Computed values

Rb3Ca2TaO6 (C2/m, #12)
functional: an estimate of Ce³⁺'s light (PBEsol ΔSCF and a learned potential's force constants, scaled to measurement)
est. Ce(III) 5d-to-4f transition energy in emission: 2.02 eV

Ca2PN3 (Cmce)
functional: an estimate of Ce³⁺'s light (r2SCAN+U ΔSCF and a learned potential's force constants, scaled to measurement)
est. Ce(III) 5d-to-4f transition energy in emission: 2.08 eV

Sr3Lu(BO3)3 (Cmc21)
functional: an estimate of Ce³⁺'s light (r2SCAN+U ΔSCF and a learned potential's force constants, scaled to measurement)
remark: in a strongly distorted host
est. Ce(III) 5d-to-4f transition energy in emission: 2.70 eV